hexagonal MgB2 by r2SCAN meta-GGA → computed VBM–CBM gap 0.00 eV; vs observed: band gap 0 eV (a metal, no gap)
NaAg2AcF8 (I422) by r2SCAN meta-GGA → Vzz at the Ac nucleus 16.0 ×10²¹ V/m², asymmetry parameter of the electric field gradient at Ac 0.00, Vzz at the F nucleus 9.45 ×10²¹ V/m², asymmetry parameter of the electric field gradient at F 0.10
Sc5IrZn4 (P4/mmm) by r2SCAN meta-GGA → perceptual lightness L* 74, a* (CIELAB colour) 1, colour coordinate b* 4, C* value in CIELAB color space 4
C5H7NO5S (P21/c) by r2SCAN+rVV10 → formation enthalpy -0.63 eV per atom
Hf2AlGe (P21/m) by r2SCAN meta-GGA → average QTAIM atomic volume of Hf 16.4 Å³, average QTAIM atomic volume of Al 16.5 Å³, average QTAIM atomic volume of Ge 24.5 Å³
Hf2N2S (P-3m1), hafnium-site iron by HSE06 hybrid DFT (remark: further charges may be stable) → transition level ε(1−/2−) measured from the VBM 1.35 eV, transition level ε(1−/2−) measured down from the CBM 0.41 eV
ScCu5 (P6/mmm), copper-site palladium (6-fold site), x_Pd = 10% by HSEsol → mean density of states in a window of roughly ±0.4 eV centred on EF 0.384 states/eV per atom
Al4SiC4 (P63mc), +3% uniaxial strain along [1-100] by PET-OMat-S+D3(BJ) (machine-learned potential) → ΔE vs. the undeformed cell 9.397 meV atom⁻¹, axial stress under uniaxial loading (tensile positive) 8.967 GPa
FeRh6Al5 (Cmmm) by r2SCAN meta-GGA → shear modulus 112 GPa, modulus of elasticity in tension 287 GPa, Poisson's ratio ν 0.28, density 8.45 g/cm^3, bulk modulus 215 GPa, universal elastic anisotropy index 0.05
Li7NbO6 (R3), Li/Nb site exchange, charge: 0 by r2SCAN meta-GGA → energy required to interchange two atoms on nearby lattice sites 2.16 eV
Ti2As2O7 (C2/c), NM calculation by r2SCAN+U+rVV10 → formation enthalpy -2.33 eV per atom
2-MnP4, phosphorus-site nitrogen, Wyckoff position 2i (0.4, 0.3, 0.96) by r2SCAN with HSE06 band edges → 300 K emission peak width (FWHM) for capture of a VBM hole by the -1 charge state 0.35 eV
HfGe on 3C-SiC(001) by r2SCAN meta-GGA → energy per unit interface area 1.90 J m⁻²
CH10AlFN2O6P2 (Cmcm), carbon vacancy by r2SCAN+rVV10 with HSE06 band edges (remark: further charges may be stable) → zero-phonon transition energy for electron capture by the q = +2 defect 5.64 eV, lattice relaxation energy for electron capture by the +2 charge state 2.58 eV, average phonon energy for electron capture in charge state +2 52 meV, lower limit of the Huang-Rhys parameter for electron capture at q = +2 49.7, classical barrier for electron capture by multiphonon emission at a center of charge +2 0.91 eV, PL peak position for radiative electron capture by the +2 charge state 3.06 eV
Ba3Ho2Cu2PtO10 (C2/m), T/K = 300 by r2SCAN meta-GGA → percentage ratio of third-order to harmonic forces under classical thermal sampling 16, percentage contribution of four-phonon processes to the scattering of heat-carrying phonons 6, percentage contribution of tunneling to thermal conductivity 8
SrLu2O4 (Cmcm) by r2SCAN meta-GGA → bulk elastic modulus 139 GPa
MgAg4Zn3 (P4/mmm) by r2SCAN meta-GGA → small-sphere absorption in water over the 400–700 nm range 21 μm²/μm³, small-sphere absorption in water over the 700–1350 nm range 0.64 μm²/μm³
Pu2AsI2 (P-3m1) by r2SCAN+rVV10 → computed fundamental gap including spin–orbit effects 0.00 eV
ordered HfGe0.25Sn0.75 (P-43m), using the Pb4GeSn3 cell parameters by r2SCAN meta-GGA → lowest Γ-point phonon frequency excluding acoustic modes (imaginary reported as negative) 43.26 cm-1
K2Zr(BO3)2 (R-3m), T/K = 600 by r2SCAN meta-GGA → median group velocity of heat-carrying phonons along the direction of lowest thermal conductivity 2.2 km s⁻¹, τ_median of heat carriers along the axis of smallest κ 1.9 ps
AgCu2AsTe4 (I-42m) by GGA-PBEsol (remark: without LO-TO splitting) → highest optical phonon frequency at Γ 193 cm-1
gamma-TeO2 (P212121), holes by HSE06 + SOC → Seebeck coefficient at 300 K and a carrier concentration of 1e+18 cm⁻³ 685 uV/K, Seebeck coefficient at 300 K and a carrier concentration of 1e+19 cm⁻³ 487 uV/K, Seebeck coefficient at 300 K and a carrier concentration of 1e+20 cm⁻³ 289 uV/K, Seebeck coefficient at 300 K and a carrier concentration of 1e+21 cm⁻³ 107 uV/K
ZnMnAl4Se8 (C2) by r2SCAN meta-GGA → absolute value of eQV_zz/h at the manganese nucleus 8.22 MHz, highest NQR transition frequency for Mn 2.44 MHz
La5Rh4 (Pnma) by r2SCAN meta-GGA → N(EF) 0.58 per eV per atom
ordered KHg0.5Zn0.5Br3 (R3) by r2SCAN+rVV10 → distance to the convex hull 78 meV atom⁻¹, E_coh 2.52 eV per atom, density 4.21 g/cm^3, E_form (SOC) -1.201 eV per atom
TlNbOBr4 (C2) by r2SCAN+rVV10 → 44 component of the elastic stiffness tensor in Voigt notation 16.8 GPa, 55 component of the elastic stiffness tensor in Voigt notation 11.4 GPa, 66 component of the elastic stiffness tensor in Voigt notation 12.0 GPa, 15 component of the elastic stiffness tensor in Voigt notation -3.1 GPa, 25 component of the elastic stiffness tensor in Voigt notation -1.6 GPa, 35 component of the elastic stiffness tensor in Voigt notation -2.8 GPa
KMnF4·H2O (C2/c) by r2SCAN+U → shear modulus 12.0 GPa, modulus of elasticity in tension 31.5 GPa, Poisson's ratio ν 0.31, density 2.93 g/cm^3, bulk modulus 24.5 GPa, universal elastic anisotropy index 2.8
43.1HfO2–19.8Ta2O5–37.1SiO2 glass (mol%) by r2SCAN+rVV10 (remark: a learned potential made the glass) → average Z*(Hf) 4.88 e, average Z*(O) -2.19 e, average Z*(Si) 3.67 e, average Z*(Ta) 5.62 e
C6H6KLiO7 (P-1) by r2SCAN+rVV10 → m*e (∥ layers) 3.1 m₀, electron effective mass mn* (density of states) 4.9 m₀, NC (300 K) 2.7e+20 cm^-3, splitting between the lowest and second-lowest conduction bands 0.00 eV, mh 15 m₀, effective hole mass in the layer plane 30 m₀
SrMgHfPt2 (I-4m2), platinum-site palladium, 1 out of 10 by HISS → mean density of states in a window of roughly ±0.4 eV centred on EF 0.470 states/eV per atom
Ag2CdSnSe3S (Cm), Cd vacancy by r2SCAN+rVV10 with HSE06 band edges → transition level ε(0/2−) measured from the VBM 0.34 eV, transition level ε(0/2−) measured down from the CBM 0.48 eV
Al2SiSe (I-42d) by r2SCAN meta-GGA → αe 0.342, polaron binding energy for electrons 14 meV, polaronic electron mass 0.49 m₀, hole polaron coupling constant (Froehlich alpha) 0.411, binding energy of the hole polaron 17 meV, effective mass of the hole polaron 0.62 m₀